DFT results

Bi4ZrSc3 in Cmmm by r2SCAN+rVV10 → calculated VBM–CBM gap 0.00 eV
Au3SrBa in Amm2 by GGA-PBEsol → calculated VBM–CBM gap 0.00 eV
Nb2As2P in Cm, on the lattice of Mo2As2P by HSE → calculated VBM–CBM gap 0.00 eV
Ca(NH3)2Cl2 in Imma by HSE → calculated VBM–CBM gap 6.47 eV
NaTlBr4 in P21/c by DD-r2SCANH with spin-orbit coupling → calculated VBM–CBM gap 3.83 eV
Tl2Te3 in Cc, on the r2SCAN+rVV10 structure by G0W0 from r2SCAN, plus r2SCAN's shift by spin-orbit coupling → calculated VBM–CBM gap 0.57 eV; vs experimental value: Tl2Te3 (C2/c): band gap 0.68 eV
C14H4S12 in P-1, -2% biaxial strain in the (001) plane by HSE06+D3(BJ) → calculated VBM–CBM gap 1.97 eV
Ga3V12Ge in Pmmm by r²SCAN → calculated VBM–CBM gap 0.00 eV
hafnium(IV) sulfide (HfS2) in R-3m by N12-SX → calculated VBM–CBM gap 1.84 eV; vs experimental value: HfS2 (P-3m1): band gap 1.96 eV
Ti3ZrHf2N6 in C2/m, +1.6% uniaxial strain along [100] by DFT-LDA → calculated VBM–CBM gap 0.00 eV
Al2C3N6 in R-3c by HSE → calculated VBM–CBM gap 4.18 eV
Cs2Sb in Pnma by HSE → calculated VBM–CBM gap 0.88 eV
C5H5ClIN in P21/m, -0.75% uniaxial strain along [001] by r2SCANh → calculated VBM–CBM gap 3.01 eV
VS3 in P21/m by HSE → calculated VBM–CBM gap 0.00 eV
CrPtO4 in Cmmm by HSE → calculated VBM–CBM gap 0.67 eV
Sc4Ni13C4 in Cmmm by r²SCAN → calculated VBM–CBM gap 0.00 eV
SnGa3Mg in Pmmn by r²SCAN → calculated VBM–CBM gap 0.00 eV
dibismuth tritelluride (Bi2Te3) in C2/m by optB86b-vdW → calculated VBM–CBM gap 0.59 eV; vs experimental value: Bi2Te3 (phase not stated): band gap 0.15 eV (approximate value)
CdSn2Se2S in I4/mmm by HSE → calculated VBM–CBM gap 0.00 eV
NaMn2AsO6 in R3 by HSE → calculated VBM–CBM gap 2.17 eV
ZrAgBaF7 in Pnma by HSE → calculated VBM–CBM gap 5.60 eV
Zn3HgO4 in Pmn21 by r²SCAN → calculated VBM–CBM gap 0.11 eV
HfFeNiO5 in Cc by r2SCAN+U → calculated VBM–CBM gap 0.27 eV
HfSiO4 in F-43m, +2.4% uniaxial strain along [110], other dimensions held by evGW0@r2SCAN → calculated VBM–CBM gap 7.37 eV; vs experimental value: unstrained HfSiO4 (amorphous): band gap 6.0 eV